Task: estimate the r²SCAN result for Pt8Cu2Ga in C2/m, monoclinic.
Answer: platinum 5d density of states at the Fermi energy per eV per platinum atom 0.78, copper 3d density of states at the Fermi energy per eV per copper atom 0.24, gallium 4s density of states at the Fermi energy per eV per gallium atom 0.051 and gallium 4p density of states at the Fermi energy per eV per gallium atom 0.16

Task: estimate the r²SCAN result for Hf4RhPd in Cmmm, orthorhombic.
Answer: C_abs/V of a small sphere in water (400–700 nm) 14 μm²/μm³ and C_abs/V of a small sphere in water (700–1350 nm) 5.1 μm²/μm³

Q: What does PBEsol+DMFT give for MnTiF6 (manganese hexafluorotitanate) in P-1, triclinic (biaxially strained by -3% in the (010) plane)?
A: The largest local d moment surviving at long times in the paramagnet is 4.890 Bohr magnetons and the max. d-shell μ_inst is 4.901 Bohr magnetons.

Q: What does r²SCAN+rVV10 give for TlBa2LaSe4 in P2/m, monoclinic?
A: The zz component of the Tl electric-field-gradient tensor in its principal axis system is 2.36 ×10²¹ V/m², the Tl-site field-gradient asymmetry parameter is 0.99, the zz component of the La electric-field-gradient tensor in its principal axis system is -7.07 ×10²¹ V/m², the La-site field-gradient asymmetry parameter is 0.55, the La quadrupolar coupling magnitude is 35.2 MHz and the highest-frequency La NQR line is 7.31 MHz.

Q: What does r²SCAN give for Sc6MgAl in P4/mmm, tetragonal?
A: The ε2 at 3 eV excluding the intraband (Drude) term is 10 and the ε2 at 5 eV excluding the intraband (Drude) term is 4.5.

Q: What does r²SCAN give for Bi6MgNb3O18 in P1, triclinic?
A: The Nv at 300 K is 3.1e+20 per cm³, the energy offset ΔE to the next same-spin valence band is 0.03 eV and the energy separation between the spin-up and spin-down valence-band maxima is 0.00 eV.

Q: What does r²SCAN give for CdHgZn3Te5 in R3m?
A: The ρ is 6.104 g cm⁻³, the average nearest-neighbor distance ⟨dNN⟩ is 2.686 Å, the cell length a is 4.438 Å, the c lattice constant is 54.88 Å and the average of the 4 shortest interatomic distances from the Te site is 2.729 Å.

Q: What does r²SCAN+D4 give for C7H8S in P21?
A: The electron band mass is 1.43 m₀.

Q: What does r²SCAN+rVV10 give for BaYAgSeS2 in Cmcm, orthorhombic?
A: The slope of Eg versus pressure is -10.6 meV/GPa, the computed bandgap volume deformation potential αV is 0.55 eV and the bulk modulus (K) is 51.5 GPa.

Q: What does r²SCAN give for LiNi2Sn in Fm-3m?
A: The volume per atom is 13.1 Å3/atom.
Measurements on it find a volume of 13.25 Å³/atom (diffraction).

Task: estimate the r²SCAN result for MnFe in C2/m, monoclinic.
Answer: zz component of the Mn electric-field-gradient tensor in its principal axis system -1.15 ×10²¹ V/m², Mn-site field-gradient asymmetry parameter 0.37, Mn quadrupolar coupling magnitude 9.17 MHz, highest-frequency Mn NQR line 2.68 MHz, zz component of the Fe electric-field-gradient tensor in its principal axis system -1.26 ×10²¹ V/m² and Fe-site field-gradient asymmetry parameter 0.07

Task: estimate the r²SCAN result for Cs2Cu3SnF12 in P21/c.
Answer: elastic tensor component C46 -4.3 GPa